DFT results

Crystal	Space group	System	Functional	Remark	Result	experiment
Ba2PtO3	Immm	-	DFT-r2SCAN	-	electron effective mass 0.39 m0	-
Cs2LiPa2Se6	C2/m	-	r²SCAN+rVV10	-	absolute difference between majority- and minority-spin VBM energies 1.68 eV; energy separation between the spin-up and spin-down conduction band minima 0.26 eV	-
CsScMo2O8	P-3m1	-	DFT-r2SCAN	-	Pugh's ductility index (B/G) 1.55; longitudinal wave speed c_L 3.99 km s⁻¹; S-wave velocity V_S 2.35 km s⁻¹; mean sound velocity v_m 2.61 km s⁻¹; Θ_D 286 K; minimum lattice thermal conductivity 0.66 W/(m K)	-
Cd3HgSe2Te2	Amm2	-	PET-OMat-S (machine-learned potential)	-	ΔE_f -0.4 eV atom⁻¹	-
nickel sulfide (NiS2)	Pnnm	double counting: following, bands: r2scan, kelvin: 600	r²SCAN+DMFT at 600 K, paramagnetic	-	paramagnetic DMFT band gap 0.0 eV; largest persistent on-site moment along one axis in the paramagnetic DMFT solution 0.44 μ_B; maximum root-mean-square z component of the instantaneous local moment in DMFT 1.10 μ_B	NiS2 (vaesite, Pa-3): band gap 0.3 eV (300 K, approximate value)
niobium sulfide (NbS3)	P2_1/c	As at the S position (As_S), 4e (0.13, 0.07, 0.92)	r²SCAN+rVV10 with HSE06 band edges	-	donor level (+1/0) above E_v 0.56 eV; donor level (+1/0) below E_c 0.54 eV; acceptor level (0/-1) above E_v 0.98 eV; acceptor level (0/-1) below E_c 0.12 eV	-
Zr4Sb2AsP	P-3m1	121Sb Mössbauer spectrum	DFT-r2SCAN	-	δ_IS (Sb, rel. to InSb) 1.36 mm/s; quadrupole coupling eQV_zz at the Sb site 1.91 mm/s; electric field gradient (EFG) V_zz at antimony nuclei -4.35 ×10²¹ V/m²; antimony electric field gradient (EFG) asymmetry parameter 0.00	-
barium strontium tungsten oxide (Ba2SrWO6)	C2/m	CB electrons	HSE06 with spin–orbit coupling	-	300 K Seebeck coefficient when doped to 1e+18 carriers per cubic centimeter -520 μV/K; 300 K Seebeck coefficient when doped to 1e+19 carriers per cubic centimeter -327 μV/K; 300 K Seebeck coefficient when doped to 1e+20 carriers per cubic centimeter -168 μV/K; 300 K Seebeck coefficient when doped to 1e+21 carriers per cubic centimeter -63 μV/K	-
Y3Rh2NiIn3	P-62m	(10-10) surface, 12.8 Å film	HISS	doubtful: it includes the strain energy of another functional's geometry	surface formation energy 1.4 J m⁻²	-
barium palladium phosphide (Ba2Pd3P)	Pmm2	-	PET-OMat-S (machine-learned potential)	-	ΔE_f -0.7 eV atom⁻¹	-
bismuth gold sulfide (BiAuS2)	C2/m	temperature: 300	Boltzmann equation in PET-MAD, on a structure that the potential relaxed and DFT didn't	-	off-diagonal fraction κ_OD/κ_L at 300 K (phonon Boltzmann transport, MLFF) 16.05 %; τ_4ph⁻¹/τ_tot⁻¹ for heat-carrying phonons at T = 300 K (machine-learned potential, Boltzmann equation) 14.9 %; Λ_50 at 300 K (phonon BTE, MLIP) 6.3 nm; κ_L along a at 300 K (MLIP, BTE) 0.71 W/(m K); κ_L along b at 300 K (BTE, MLIP) 1.13 W/(m K); lattice contribution to the c-axis thermal conductivity at 300 K from Boltzmann transport theory with a machine learning potential (MLP) 0.71 W/(m K)	-
manganese iron germanide (MnFe2Ge3)	Cmmm	neutral vacancy on the Mn sublattice (V_Mn)	DFT-r2SCAN	-	change in net magnetic moment per vacancy 2.46 μ_B	-
yttrium cobalt silicide (YCoSi2)	Cmcm	-	DFT-r2SCAN	-	electron-phonon interaction constant λ_el-ph 0.48; proportion of the total e-ph coupling strength λ carried by the three lowest-lying branches 34 %; superconducting transition temperature 1.1 K; superconducting critical temperature T_c (anisotropic calculation) 1.2 K; McMillan T_c 1.3 K; Allen-Dynes superconducting critical temperature 1.3 K	-
WMo2Te2Se2S2	P3m1	-	r²SCAN+rVV10	-	bulk modulus 34.0 GPa	-
cubic Nb3Sn	-	Fe at the Sn position (Fe_Sn), 1-in-8 replacement	DFT-r2SCAN	doubtful	largest on-site spin moment 2.752 μ_B	-
R-3m Bi4Se3(0001) on Pnma YScO3(110)	-	-	r²SCAN+rVV10	this method failed a lab check: work of separation	separation work 0.41 J m⁻²	-
Hf2FeAu intermetallic	P4/mmm	-	r²SCAN with spin–orbit coupling	-	MAE per unit volume 0.46 MJ/m³; magnetocrystalline energy 0.21 meV per magnetic atom	-
ZrGeO4	I4_1/a	-	DFT-r2SCAN	-	computed minimum vertical gap between the valence and conduction bands 4.73 eV	-
ThMn2Al3 intermetallic	P6/mmm	-	DFT-r2SCAN	-	maximum local magnetic moment 3.43 μ_B; volume magnetization μ_0M 0.72 T; modulus of the electron spin polarization P(E_F) 47 %; lowest energy among non-FM spin configurations, referenced to FM 69 meV per magnetic atom	-
rhodium iridium tantalum oxide (RhIrTaO6)	P4_2nm	193Ir Mössbauer spectrum	DFT-r2SCAN	-	isomeric shift of iridium referred to Ir metal -1.21 mm/s	-
Fm-3m YB12(110) on F-43m ZnTe(110)	-	-	r²SCAN+rVV10	-	shortest distance across the interface 2.02 angstrom; dipole-induced potential shift at the interface 0.918 eV	-
α-V2O5	Pmmn	+3% uniaxial strain along [010]	DFT-HSE06	doubtful: it relaxed to a cell whose proportions differ from the given one's by over 8%	computed smallest valence-to-conduction band gap at the same k-point 4.048 eV; elastic strain energy 3.986 meV atom⁻¹; σ (uniaxial, tension positive) 3.140 GPa	unstrained V2O5 (Pmmn): smallest direct gap 2.3 eV (powder, diffuse reflectance)
radium europium silver sulfide (RaEuAgS3)	C2/m	-	r²SCAN+rVV10	-	electric field gradient (EFG) V_zz at silver nuclei -2.75 ×10²¹ V/m²; silver electric field gradient (EFG) asymmetry parameter 0.39; electric field gradient (EFG) V_zz at radium nuclei 5.02 ×10²¹ V/m²; radium electric field gradient (EFG) asymmetry parameter 0.02	-
Sm(NH2SO3)3·2H2O	P-1	-	r²SCAN+rVV10	4f levels left out	energy above hull (E_hull) 70 meV atom⁻¹; volumetric mass density 2.86 g/cc	-